Calculated properties

WHf₃C₄ (No. 221) / PET-OMAD-S (machine-learned potential) / softest optical mode frequency at q = 0 (negative if unstable) 129.1 cm⁻¹ / mean coefficient of linear thermal expansion at T = 300 K 6.889 ppm/°C / overall Grueneisen parameter (T = 300 K) 1.963 / constant-pressure heat capacity (Cp) at 300 K 152.80 J/(mol K) / entropy S at T = 298.15 K 167.68 J/(mol K)
BaPdP (P63/mmc) / DFT (PBEsol) / softest optical mode frequency at q = 0 (negative if unstable) 64.75 cm⁻¹ / mean coefficient of linear thermal expansion at T = 300 K 10.77 ppm/°C / overall Grueneisen parameter (T = 300 K) 1.413 / constant-pressure heat capacity (Cp) at 300 K 73.41 J/(mol K) / entropy S at T = 298.15 K 119.04 J/(mol K)
AlInN₂ (No. 156) / DFT (PBEsol) / softest optical mode frequency at q = 0 (negative if unstable) 142.9 cm⁻¹ / mean coefficient of linear thermal expansion at T = 300 K 3.636 ppm/°C / linear thermal expansivity normal to the c-axis at 300 K 4.296 ppm/°C / linear thermal expansion coefficient parallel to the c axis at 300 K 2.315 ppm/°C / overall Grueneisen parameter (T = 300 K) 0.768 / constant-pressure heat capacity (Cp) at 300 K 71.36 J/(mol K)
HfBe₅ (No. 191) / DFT (PBEsol) / softest optical mode frequency at q = 0 (negative if unstable) 246.6 cm⁻¹ / mean coefficient of linear thermal expansion at T = 300 K 8.655 ppm/°C / overall Grueneisen parameter (T = 300 K) 1.239 / constant-pressure heat capacity (Cp) at 300 K 103.20 J/(mol K) / entropy S at T = 298.15 K 84.54 J/(mol K)
GeSiO₄ (No. 65) / PET-OMAD-S (machine-learned potential) / softest optical mode frequency at q = 0 (negative if unstable) 159.7 cm⁻¹ / mean coefficient of linear thermal expansion at T = 300 K 5.203 ppm/°C / overall Grueneisen parameter (T = 300 K) 1.284 / constant-pressure heat capacity (Cp) at 300 K 95.76 J/(mol K) / entropy S at T = 298.15 K 68.82 J/(mol K)
Ti2MoPt (Fm-3m) / PET-OMAD-S (machine-learned potential) / softest optical mode frequency at q = 0 (negative if unstable) 173.1 cm⁻¹ / mean coefficient of linear thermal expansion at T = 300 K 8.407 ppm/°C / overall Grueneisen parameter (T = 300 K) 1.853 / constant-pressure heat capacity (Cp) at 300 K 94.00 J/(mol K) / entropy S at T = 298.15 K 119.56 J/(mol K)
AlGa2N3 (Imm2) / PET-OMAD-S (machine-learned potential) / softest optical mode frequency at q = 0 (negative if unstable) 169.4 cm⁻¹ / mean coefficient of linear thermal expansion at T = 300 K 3.793 ppm/°C / overall Grueneisen parameter (T = 300 K) 0.822 / constant-pressure heat capacity (Cp) at 300 K 102.84 J/(mol K) / entropy S at T = 298.15 K 88.68 J/(mol K)
TiSi4C5 (I-4) / DFT (PBEsol) / softest optical mode frequency at q = 0 (negative if unstable) 285.0 cm⁻¹ / mean clamped-ion dielectric constant 9.875 / mean coefficient of linear thermal expansion at T = 300 K 2.348 ppm/°C / overall Grueneisen parameter (T = 300 K) 0.647 / constant-pressure heat capacity (Cp) at 300 K 147.9 J/(mol K) / entropy S at T = 298.15 K 102.9 J/(mol K)
Mn3Ni (Pm-3m) / DFT (PBEsol) (remark: doubtful) / softest optical mode frequency at q = 0 (negative if unstable) 60.29 cm⁻¹ / mean coefficient of linear thermal expansion at T = 300 K 9.673 ppm/°C / overall Grueneisen parameter (T = 300 K) 2.253 / constant-pressure heat capacity (Cp) at 300 K 96.44 J/(mol K) / entropy S at T = 298.15 K 108.12 J/(mol K)
AlCuNiTa (No. 216) / DFT (r2SCAN) / softest optical mode frequency at q = 0 (negative if unstable) 147.5 cm⁻¹ / mean coefficient of linear thermal expansion at T = 300 K 9.230 ppm/°C / overall Grueneisen parameter (T = 300 K) 1.841 / constant-pressure heat capacity (Cp) at 300 K 95.60 J/(mol K) / entropy S at T = 298.15 K 133.88 J/(mol K)
pyrite-type RuS₂, at p = 6 GPa / DFT (r2SCAN) / softest optical mode frequency at q = 0 (negative if unstable) 183.5 cm⁻¹ / mean coefficient of linear thermal expansion at T = 300 K 5.420 ppm/°C / overall Grueneisen parameter (T = 300 K) 1.473 / constant-pressure heat capacity (Cp) at 300 K 61.41 J/(mol K) / entropy S at T = 298.15 K 53.97 J/(mol K) [experiment: RuS2 (Pa-3) at ambient pressure: heat capacity = 60.81 J/(mol K) (powder, 298.15 K, adiabatic calorimetry), standard entropy = 56.04 J/(mol K) (powder, 298.15 K, adiabatic calorimetry)]
AuCaP (No. 194) / DFT (PBEsol) / softest optical mode frequency at q = 0 (negative if unstable) 58.73 cm⁻¹ / mean coefficient of linear thermal expansion at T = 300 K 14.11 ppm/°C / linear thermal expansivity normal to the c-axis at 300 K 10.62 ppm/°C / linear thermal expansion coefficient parallel to the c axis at 300 K 21.09 ppm/°C / overall Grueneisen parameter (T = 300 K) 1.567 / constant-pressure heat capacity (Cp) at 300 K 71.73 J/(mol K)
B2PN (R3m) / DFT (PBEsol) / softest optical mode frequency at q = 0 (negative if unstable) 289.6 cm⁻¹ / mean coefficient of linear thermal expansion at T = 300 K 4.594 ppm/°C / linear thermal expansivity normal to the c-axis at 300 K 6.218 ppm/°C / linear thermal expansion coefficient parallel to the c axis at 300 K 1.346 ppm/°C / overall Grueneisen parameter (T = 300 K) 1.219 / constant-pressure heat capacity (Cp) at 300 K 52.68 J/(mol K)
Zr4N (Pm-3m) / PET-OMAD-S (machine-learned potential) / softest optical mode frequency at q = 0 (negative if unstable) 165.9 cm⁻¹ / mean coefficient of linear thermal expansion at T = 300 K 5.911 ppm/°C / overall Grueneisen parameter (T = 300 K) 1.150 / constant-pressure heat capacity (Cp) at 300 K 112.25 J/(mol K) / entropy S at T = 298.15 K 152.20 J/(mol K)
Be₂CaP₂ (No. 164) / DFT (r2SCAN) / softest optical mode frequency at q = 0 (negative if unstable) 153.2 cm⁻¹ / mean coefficient of linear thermal expansion at T = 300 K 9.927 ppm/°C / linear thermal expansivity normal to the c-axis at 300 K 9.684 ppm/°C / linear thermal expansion coefficient parallel to the c axis at 300 K 10.41 ppm/°C / overall Grueneisen parameter (T = 300 K) 1.218 / constant-pressure heat capacity (Cp) at 300 K 102.25 J/(mol K)
Si₂C₃ (No. 12) / DFT (PBEsol) / softest optical mode frequency at q = 0 (negative if unstable) 200.4 cm⁻¹ / mean coefficient of linear thermal expansion at T = 300 K 3.602 ppm/°C / overall Grueneisen parameter (T = 300 K) 0.936 / constant-pressure heat capacity (Cp) at 300 K 72.10 J/(mol K) / entropy S at T = 298.15 K 50.30 J/(mol K)
4H-SiC, P63mc symmetry prior to optimization / PET-OMAD-S (machine-learned potential) / softest optical mode frequency at q = 0 (negative if unstable) 186.1 cm⁻¹ / mean coefficient of linear thermal expansion at T = 300 K 2.358 ppm/°C / linear thermal expansivity normal to the c-axis at 300 K 2.021 ppm/°C / linear thermal expansion coefficient parallel to the c axis at 300 K 3.032 ppm/°C / overall Grueneisen parameter (T = 300 K) 0.686 / constant-pressure heat capacity (Cp) at 300 K 27.42 J/(mol K) [experiment: linear thermal expansion coefficient = 4 10⁻⁶/K (4H), linear thermal expansion coefficient = 4.2 10⁻⁶/K (4H, in the basal plane), linear thermal expansion coefficient = 4.13 10⁻⁶/K (4H, along c), heat capacity = 27.6 J/(mol K) (4H, 298 K); SiC (phase not stated): Grüneisen parameter = 0.76 (300 K)]
Sc2YN3 (Pmmn) / PET-OMAD-S (machine-learned potential) / softest optical mode frequency at q = 0 (negative if unstable) 127.9 cm⁻¹ / mean coefficient of linear thermal expansion at T = 300 K 8.836 ppm/°C / overall Grueneisen parameter (T = 300 K) 1.825 / constant-pressure heat capacity (Cp) at 300 K 119.82 J/(mol K) / entropy S at T = 298.15 K 107.94 J/(mol K)
cristobalite-type BPO₄, at p = 8 GPa / DFT (PBEsol) / softest optical mode frequency at q = 0 (negative if unstable) 269.5 cm⁻¹ / mean coefficient of linear thermal expansion at T = 300 K 5.814 ppm/°C / overall Grueneisen parameter (T = 300 K) 0.609 / constant-pressure heat capacity (Cp) at 300 K 76.80 J/(mol K) / entropy S at T = 298.15 K 59.016 J/(mol K) [experiment: BPO4 (I-4) at ambient pressure: linear thermal expansion coefficient = 9.4 10⁻⁶/K (powder, 298 to 1173 K, high-temperature X-ray diffraction)]
TaCu₃S₂Te₂ (No. 35) / DFT (PBEsol) / softest optical mode frequency at q = 0 (negative if unstable) 66.39 cm⁻¹ / mean coefficient of linear thermal expansion at T = 300 K 11.93 ppm/°C / overall Grueneisen parameter (T = 300 K) 0.857 / constant-pressure heat capacity (Cp) at 300 K 187.92 J/(mol K) / entropy S at T = 298.15 K 280.56 J/(mol K)
FeAs2 (Pnnm) / PET-OMAD-S (machine-learned potential) / softest optical mode frequency at q = 0 (negative if unstable) 117.2 cm⁻¹ / mean coefficient of linear thermal expansion at T = 300 K 7.451 ppm/°C / overall Grueneisen parameter (T = 300 K) 1.238 / constant-pressure heat capacity (Cp) at 300 K 68.58 J/(mol K) / entropy S at T = 298.15 K 80.31 J/(mol K) [experiment: heat capacity = 74.4 J/(mol K) (löllingite, natural mineral), standard entropy = 80.1 J/(mol K) (298.15 K, evaluated compilation)]
monoclinic NiP2 (C2/c) / PET-OMAD-S (machine-learned potential) / softest optical mode frequency at q = 0 (negative if unstable) 122.3 cm⁻¹ / mean coefficient of linear thermal expansion at T = 300 K 3.095 ppm/°C / overall Grueneisen parameter (T = 300 K) 0.388 / constant-pressure heat capacity (Cp) at 300 K 62.01 J/(mol K) / entropy S at T = 298.15 K 63.66 J/(mol K) [experiment: standard entropy = 73.3 J/(mol K) (298 K); NiP2 (cubic pyrite type, Pa-3): heat capacity = 66.96 J/(mol K) (ceramic, 303.64 K, calorimetry with 4He cooling)]
RbCl (No. 160) / DFT (PBEsol) / softest optical mode frequency at q = 0 (negative if unstable) 60.24 cm⁻¹ / mean coefficient of linear thermal expansion at T = 300 K 38.29 ppm/°C / linear thermal expansivity normal to the c-axis at 300 K 38.52 ppm/°C / linear thermal expansion coefficient parallel to the c axis at 300 K 37.82 ppm/°C / overall Grueneisen parameter (T = 300 K) 1.601 / constant-pressure heat capacity (Cp) at 300 K 51.70 J/(mol K) [experiment: RbCl (Fm-3m): linear thermal expansion coefficient = 36 10⁻⁶/K (300 K), Grüneisen parameter = 1.44, heat capacity = 52.38 J/(mol K) (298 K); RbCl (NaCl type, Fm-3m): linear thermal expansion coefficient = 36 10⁻⁶/K]
AlB4P4Sb (I-4) / DFT (PBEsol) / softest optical mode frequency at q = 0 (negative if unstable) 187.1 cm⁻¹ / mean clamped-ion dielectric constant 10.91 / mean coefficient of linear thermal expansion at T = 300 K 3.297 ppm/°C / overall Grueneisen parameter (T = 300 K) 0.661 / constant-pressure heat capacity (Cp) at 300 K 171.5 J/(mol K) / entropy S at T = 298.15 K 145.6 J/(mol K)